DFT results

BaZnCrF7 (P21/c) by r2SCAN+U => closest Cr–F contact distance 1.87 angstrom, closest Zn–F contact distance 1.91 angstrom, closest Ba–F contact distance 2.62 angstrom
SrInAsO (P63mc) by r2SCAN meta-GGA (remark: signs depend on the cell's orientation) => piezoelectric charge constant (d$_{15}$) 15.9 pC/N, piezoelectric charge constant (d$_{31}$) 3.9 pC/N, piezoelectric charge constant (d$_{33}$) -5.1 pC/N
PaS$_6$Sn$_2$Tl$_3$ (C2/m) by r2SCAN+rVV10 shifted to the HSE06 gap => principal refractive index at 589 nm (axis nearly normal to the ab plane) 3.41, refractive index along the b axis at 589 nm 3.69, principal refractive index at 589 nm (4° from a) 3.69
MgNaO$_2$Rb, slab model of the (001) surface, film thickness ~9 Å, plane indexed on the ordered lattice, Tl replacing the outermost Rb atoms by HSEsol+SOC => ionization energy 4.89 eV
CsF$_6$Ga$_3$O$_6$Se$_2$ (P6$_3$mc), calculated at 300 K by r2SCAN meta-GGA => median heat-carrier speed in the most thermally conductive direction 1.6 km s⁻¹, median heat-carrier lifetime in the most thermally conductive direction 14 ps
BaCa$_2$H$_{14}$Ti$_2$ (I4/mmm), calculated at 300 K by r2SCAN meta-GGA => median mean free path of heat carriers 72 nm, median group velocity of heat-carrying phonons 2.9 km s⁻¹, thermal-conductivity-weighted median phonon lifetime 23 ps
BNi$_4$P (C2/c) by r2SCAN meta-GGA => cell volume per atom 9.8 Å^3/atom
Br$_5$CuRbY (C2/c) by r2SCAN+rVV10 => electron effective mass at 7° from the c axis 0.55 m_e, m$_e$*[010] 1.3 m_e, effective electron mass at 7° to the a* axis 1.5 m_e
Cl$_4$STl$_6$ (P4/mnc) by r2SCAN+rVV10 (remark: without LO-TO splitting) => highest-frequency Γ mode without LO–TO splitting 202 cm⁻¹
FePtSb$_2$Zr$_2$ (I$\bar{4}$2d), free carriers (electrons) by HSE06 with spin–orbit coupling => S (300 K, doping 1e+18 cm⁻³) -629 μV K⁻¹, S (300 K, doping 1e+19 cm⁻³) -432 μV K⁻¹, S (300 K, doping 1e+20 cm⁻³) -246 μV K⁻¹, S (300 K, doping 1e+21 cm⁻³) -102 μV K⁻¹
BaZnCr2O8 (R-3), at 600 K by r2SCAN meta-GGA => phononic part of the thermal conductivity 1.2 W m-1 K-1, isotopically pure lattice thermal conductivity 1.2 W m-1 K-1, lattice thermal conductivity of a polycrystal with 100 nm grains 1.1 W m-1 K-1, thermal diffusivity of the lattice 0.42 mm²/s, isochoric volumetric heat capacity 2.80 MJ/(m³ K), heat-capacity-weighted anharmonic linewidth (% of frequency) 7.6
Al$_2$Ba$_2$Ge$_2$Sr (Immm) by r2SCAN meta-GGA => shear modulus 23.7 GPa, Young's modulus E 58.3 GPa, ν 0.23, volumetric mass density 4.33 g/cc, bulk modulus B 35.7 GPa, universal anisotropy index A^U 0.57
AsBi$_3$La$_6$Te$_2$ (C2/m) by r2SCAN+rVV10 => DOS(E$_F$) (with SOC) 0.39 per eV per atom
Al4(P2S6)3 (C2) by r2SCAN+rVV10 => one-dimensional rms displacement of Al atoms at 0 K 0.055 angstrom, one-dimensional rms displacement of P atoms at 0 K 0.046 angstrom, one-dimensional rms displacement of S atoms at 0 K 0.053 angstrom
P$_4$TiW$_3$ (Pm) by r2SCAN meta-GGA => ρλ figure of merit along the worst transport axis 23.7 ×10⁻¹⁶ Ω m²
Pd$_2$Si$_2$Sr (Fddd) by r2SCAN meta-GGA => ω$_p$ 3.78 eV, Fermi velocity v$_F$ (rms) 4.76 ×10⁵ m/s, interconnect figure of merit ρλ 17.3 ×10⁻¹⁶ Ω m², min. plasma freq. 3.63 eV, largest principal value of ω$_p$ 4.02 eV, resistivity–mean free path product along the best axis 15.0 ×10⁻¹⁶ Ω m²
Cr$_3$Ni$_2$Rh$_3$ (Immm) by r2SCAN meta-GGA => net magnetization 0.00 μB per atom
Ag$_4$Al$_4$Ba (P4$_2$/nmc) by r2SCAN meta-GGA => cell volume per atom 20.4 Å^3/atom
B20 nickel monosilicide (P2$_1$3) by r2SCAN meta-GGA => B$_0$ 203 GPa [measured: bulk modulus 161 GPa (powder, diamond anvil cell XRD at room temperature)]
C$_4$K$_3$N$_4$O$_2$Re (P$\bar{1}$) by r2SCAN meta-GGA => shear modulus 8.2 GPa, Young's modulus E 21.9 GPa, ν 0.33, volumetric mass density 2.72 g/cc, bulk modulus B 19.8 GPa, universal anisotropy index A^U 0.74
Ge0.875Sn0.125/Si0.5Ge0.5 on Ge(001) by HSE06 with spin–orbit coupling => electron barrier from Ge$_{0.875}$Sn$_{0.125}$ into Si$_{0.5}$Ge$_{0.5}$ -0.257 eV, hole barrier from Ge$_{0.875}$Sn$_{0.125}$ into Si$_{0.5}$Ge$_{0.5}$ 0.541 eV, calculated E$_g$(Si$_{0.5}$Ge$_{0.5}$) 0.668 eV
C$_{24}$H$_{20}$N$_2$O$_6$ (P$\bar{1}$) by r2SCAN+rVV10 => effective electron mass at 20° to the a* axis 8.7 m_e, electron m* at 19° relative to [101] 26 m_e
Nb$_{15}$Ti (Pm$\bar{3}$m), ε$_{biax}$ = +1.6% in the (110) plane by HSE06 hybrid DFT => DOS within ~0.4 eV of E$_F$ 1.165 states/eV per atom, ΔE vs. the undeformed cell 2.105 meV atom⁻¹, average in-plane stress (tensile positive) -0.173 GPa
CoNbO4 (C2/m), at 300 K by r2SCAN+U => median mean free path of heat carriers 100 nm, median group velocity of heat-carrying phonons 3.8 km s⁻¹, thermal-conductivity-weighted median phonon lifetime 21 ps
Ir$_4$Ru (10$\bar{1}$1) (R$\bar{3}$m), film thickness 7.0 Å by r2SCAN meta-GGA => DOS within ~0.2 eV of E$_F$ 1.075 states/eV per atom
AlLi$_2$Rh (111) (F$\bar{4}$3m), Li-terminated, with Rh beneath by r2SCAN meta-GGA => workfunction 2.77 eV
alpha-zinc molybdenum oxide by r2SCAN meta-GGA => bulk modulus divided by modulus of rigidity 2.66, longitudinal wave speed c$_L$ 5.03 km s⁻¹, shear wave velocity 2.52 km s⁻¹, mean sound speed 2.82 km s⁻¹, Debye temperature 346 K, minimal lattice thermal conductivity (k$_{min}$) 0.95 W m-1 K-1
crystalline HfTaN2 on amorphous Al2O3 with 4.5 O/nm² between them by r2SCAN meta-GGA (remark: a learned potential made the glass) => vacuum WF of the gate electrode with the dielectric removed 5.564 eV
Ba$_3$NiTa$_2$O$_9$ (barium nickel tantalate) (P$\bar{3}$m1) by r2SCAN+U => cell volume per atom 13.6 Å^3/atom [measured: volume 13.53 Å³/atom (diffraction)]
Pna21 MgSiN2(010) on P63mc CdSe(11-20) by r2SCAN+rVV10 with HSE06 band edges => hole barrier from MgSiN$_2$ into CdSe -1.42 eV, electron barrier from CdSe into MgSiN$_2$ 2.72 eV
orthorhombic AsCu$_3$S$_4$, point defect Mg$_{Cu}$, 2a site at x = 0, y = 0.16, z = 0, growth conditions giving the lowest defect formation energy by r2SCAN with HSE06 band edges (remark: further charges may be stable) => formation energy E$_f$ of the defect with charge +1 for a Fermi level at the top of the valence band 0.42 eV
C$_3$HClTe$_3$ (P2$_1$/c) by r2SCAN+rVV10+SOC => CBM effective mass 1.54 m_e